* monoclinic Sn₂OF₂ in C2/m, No. 12: r2SCAN+rVV10 V/N 18 Å³ per atom [expt.: volume = 18.87 Å³/atom (diffraction)]